Benchmark for NiSe2 (Pa-3)

Debye temperature. Calculations give 333.3 K with PET-OMAD-S (machine-learned potential) and 337.1 K with DFT-PBEsol. Measurements give 297 K (calorimetric, low-temperature limit).

Lattice constant a. Calculations give 5.778 Å with DFT (LDA), 5.887 Å with r2SCAN+rVV10 and 5.832 Å with DFT-PBEsol. Experiment gives 5.96 Å (pyrite), 5.973 Å (C2) and 5.96 Å (powder).

Entropy at 300 K. Calculations give 100.7 J/(K mol NiSe2) with PET-OMAD-S (machine-learned potential) and 101.8 J/(K mol NiSe2) with DFT-PBEsol. In the lab it is 24.74 cal/(mol K) (standard entropy, 298 K).

Heat capacity at 300 K. Calculations give 73.65 J/(K mol NiSe2) with DFT-PBEsol and 72.96 J/(K mol NiSe2) with PET-OMAD-S (machine-learned potential). Measurements give 74.5 J/(mol K) (heat capacity, 298.15 K), 18.04 cal/(mol K) (heat capacity, 298 K) and 74.5 J/(mol K) (heat capacity, 298 K).

Density. Calculations give 7.46 g/cm³ with DFT (LDA), 7.054 g/cm³ with r2SCAN+rVV10 and 7.253 g/cm³ with DFT-PBEsol. Measurements give 6.7948 g/cm³ (300 K) and 6.72 g/cm³ (pyrite, powder, 298 K, pycnometry).

Formation energy. Calculations give -0.282 eV/atom with r2SCAN+rVV10 and -0.211 eV/atom with rVV10. Experiment gives -115.5 kJ/mol, or -0.399 eV/atom (formation enthalpy, 298.15 K, direct reaction calorimetry) and -108.9 kJ/mol, or -0.3762 eV/atom (formation enthalpy, 298 K, quoted from Gmelin's Handbook of Inorganic Chemistry).